Simulation summary

## Ge2Y2Zr (space group P4/mbm, #127)
r2SCAN results
average Bader charge of Y: 1.52 e
average Bader charge of Zr: 0.52 e
average Bader charge of Ge: -1.78 e

## NaTlCuCl6 (space group C2)
r²SCAN+rVV10 results
net magnetization: 0.00 μB/atom

## gallium sesquisulfide (space group Imm2, #44), (010) slab
r2SCAN results
surface energy per unit area: 0.56 J/m²

## LaTaO4 (space group Pbca)
r²SCANh, of the electrons alone, at long wavelengths results
double refraction: 0.055
refractive index (RI): 2.102

## chalcostibite copper antimony disulphide, 2 GPa
PBEsol results
min. optical phonon freq. at Γ (imag. as negative): 28.75 cm⁻¹
average lattice thermal conductivity at 300 K: 3.642 W m-1 K-1
Tr(κ_L)/3 at 300 K with zero isotopic mass variance: 3.658 W m-1 K-1
experimental value: CuSbS2 (Pnma) at ambient pressure: thermal conductivity = 1.5 W/(m K) (300 K)

## Rh2Th (space group P63/mmc, #194), n-type carriers
r²SCAN + SOC results
remark: The undoped crystal's own electrons and holes change the coefficient by 10 μV/K or more up to 10²¹ per cm³ at 300 K, up to 10²¹ at 600 K and up to 10²¹ at 900 K, and the second set's often at heavier doping and lower temperature too. Those values hang on the overlap, and on giving electrons and holes the same relaxation time. HSE06 gives these bands no gap
maximum S²σ/τ at 300 K: 0.41 ×10¹⁰ W/(m K² s)
maximum S²σ/τ at 600 K: 2.7 ×10¹⁰ W/(m K² s)
maximum S²σ/τ at 900 K: 5.2 ×10¹⁰ W/(m K² s)

## Ca2FeSn2 (space group C2/m)
r2SCAN results
11 component of the elastic stiffness tensor in Voigt notation: 85.9 GPa
12 component of the elastic stiffness tensor in Voigt notation: 26.4 GPa
13 component of the elastic stiffness tensor in Voigt notation: 29.5 GPa
22 component of the elastic stiffness tensor in Voigt notation: 106 GPa
23 component of the elastic stiffness tensor in Voigt notation: 27.4 GPa
33 component of the elastic stiffness tensor in Voigt notation: 98.1 GPa

## dipotassium triselenide (space group Cmc21, #36), p-type carriers
HSE06 + SOC results
maximum S²σ/τ at 300 K: 10 ×10¹⁰ W/(m K² s)
maximum S²σ/τ at 600 K: 15 ×10¹⁰ W/(m K² s)
maximum S²σ/τ at 900 K: 17 ×10¹⁰ W/(m K² s)

## PtGaSi (space group P4/nmm)
r2SCAN results
hyperbolic window width: 0.00 eV
absorptive part ε_2 of the interband dielectric function averaged from 800 to 2500 nm: 24

## Li2ZnSnSe4 (space group I-4)
r²SCAN+rVV10 results
mass per unit volume: 4.38 g cm⁻³
formation energy with respect to competing phases: -17 meV/atom
cohesive energy: 3.34 eV atom⁻¹
experimental value: Li2ZnSnSe4 (monoclinic, Pc): density = 4.362 g/cm³ (calculated from X-ray cell)

## potassium neodymium tetraphosphate (space group P21, #4)
r2SCAN results
hole effective mass along b: 3.2 m0
m*_h (6° off [10−1]): 6.7 m0
m*_h (11° off [101]): 26 m0

## CuRh2V (space group P4/mmm, #123)
r2SCAN results
magnetisation μ_0M: 0.062 T
spin polarization at E_F: 55 %

## AsKLi2Se4 (space group I-42m, #121), silicon-on-arsenic substitution (SiAs)
r²SCAN+rVV10 with HSE06 band edges results
remark: further charges may be stable
number of unpaired electrons per defect of charge 0: 1
number of unpaired electrons per defect of charge -1: 0.00

## H4Rb2Si (space group P21/m, #11)
HSE06 results
calculated E_g (direct): 3.82 eV
calculated SOC-corrected band gap: 3.73 eV

## yttrium trifluoride, interstitial zinc (Zn(i)) diffusion, orthorhombic, +2 charge state
r2SCAN results
remark: this method missed its lab check
[0 1 0] migration barrier: 1.44 eV

## Cd3Te4Zn (space group I-42m, #121)
r²SCAN+rVV10 results
one-dimensional rms displacement of Cd atoms at 298 K: 0.149 angstrom
one-dimensional rms displacement of Zn atoms at 298 K: 0.139 angstrom
one-dimensional rms displacement of Te atoms at 298 K: 0.125 angstrom

## CuInLu (space group P-62m, #189)
r2SCAN results
unscreened plasma frequency: 4.1 eV
⟨v_F²⟩^(1/2): 0.65 ×10⁶ m/s
logarithmic average phonon frequency ω_log: 10 meV
coupling-weighted RMS phonon energy: 12 meV
λ⟨(ħω)²⟩: 39 meV²
median phonon energy weighted by α²F(ω)/ω: 11 meV

## Co4Ga5Mn (space group P4/mmm, #123)
r2SCAN results
largest spin magnetic moment in an atom-centered sphere: 3.18 Bohr magnetons

## FeLi8O6 (space group P-1, #2)
HSE06 results
calculated E_g (direct): 2.20 eV

## Bi2NiO8Rh (space group P2/m, #10)
r²SCAN+U results
density of states at the Fermi energy: 0.16 per eV per atom

## lithium hexafluoroplumbate(IV) (space group R3, #146), magnesium-on-lithium substitution (MgLi) (site 1 of 2), 1 of 8 replaced
HSE06 results
remark: doubtful: it includes the strain energy of another functional's geometry
substitution energy: -1.53 eV

## S6Sc2TeTl2 (space group C2/m, #12)
r²SCAN+rVV10 results
principal EFG component V_zz at the Te site: -5.54 ×10²¹ V/m²
EFG asymmetry (Te): 0.06

## Ba2MgSb4Zn (space group I-4m2, #119)
r²SCAN+rVV10 results
ΔH_f: -0.84 eV atom⁻¹

## 12R-Ba4CeMn3O12
r²SCAN+U results
modulus of rigidity (G): 43.3 GPa
E: 116 GPa
Poisson's ratio ν: 0.34
mass per unit volume: 6.19 g cm⁻³
inverse volume compressibility: 124 GPa
A_U: 1.6